Computed values

Zn3CuHf2 in Pmm2 by DFT-r2SCAN -> shear modulus 68.4 GPa, Young's modulus 174 GPa, Poisson ratio 0.27, density 10.6 g/cm³, hydrostatic bulk modulus 125 GPa, universal anisotropy index 0.35
AgBSe2 in P-1 by r2SCAN+rVV10 -> mean phonon frequency (Ag) 84 cm-1, mean phonon frequency (B) 561 cm-1, mean phonon frequency (Se) 145 cm-1
GaTi2N MAX phase by DFT-r2SCAN -> zero point swelling 0.62 % of volume, volume at 300 K 13.03 Å³/atom, density at 300 K 5.72 g/cm³, static bulk modulus 171 GPa, bulk modulus at 0 K 167 GPa, bulk modulus at 300 K 164 GPa; vs expt.: density 5.75 g/cm³ (hexagonal, from lattice parameters), bulk modulus 189 GPa (hexagonal, fit to compression data up to about 50 GPa)
CeGdAs in I4/mmm by DFT-r2SCAN -> quadrupole coupling size (As) 10.0 MHz, highest NQR line (As) 5.02 MHz
Au2BaP4 in Fddd, electron carriers by r2SCAN + SOC (remark: The undoped crystal's own electrons and holes change the coefficient by 10 μV/K or more up to 10¹⁹ per cm³ at 600 K and up to 10²⁰ at 900 K, and the second set's often at heavier doping and lower temperature too. Those values, of which some even have their sign reversed, hang on the gap, and on giving electrons and holes the same relaxation time. r2SCAN usually makes a gap too narrow. HSE06 gives these bands a gap of 0.74 eV) -> Seebeck coefficient at 900 K (doping 1e+18 per cm³) 135 μV/K, Seebeck coefficient at 900 K (doping 1e+19 per cm³) -36 μV/K, Seebeck coefficient at 900 K (doping 1e+20 per cm³) -290 μV/K, Seebeck coefficient at 900 K (doping 1e+21 per cm³) -130 μV/K
K2Ba(NO2)4 in C2/m by r2SCAN + SOC -> valence spin splitting 0.00 meV, valence spin splitting coefficient α 0.00 eV Å, conduction spin splitting 0.00 meV, conduction spin splitting coefficient α 0.00 eV Å
LiSiF5 in C2/c by r2SCAN + SOC -> valence spin splitting 0.00 meV, valence spin splitting coefficient α 0.00 eV Å, conduction spin splitting 0.00 meV, conduction spin splitting coefficient α 0.00 eV Å
AlCo4Y in F-43m by DFT-r2SCAN -> site moments (Y) -0.22 μB, site moments (Co) 1.77 μB; vs expt.: AlCo4Y (alloy, P6/mmm): ordered moment 1 μB (for Co, 2 K, powder neutron diffraction)
Tl3Pu2TiS6 in C2/m by DFT-r2SCAN -> calculated band gap 0.32 eV
MgHg5S2Te4 in P3m1, -1.2% biaxial strain in the (0001) plane by N12-SX -> calculated band gap 0.00 eV
PtZrSc2 in Cmcm by DFT-r2SCAN -> mean Bader charge (Sc) 1.33 e, mean Bader charge (Zr) 0.02 e, mean Bader charge (Pt) -2.69 e
EuCl4 in C2/m by DFT-HSE06 -> calculated least direct gap 1.10 eV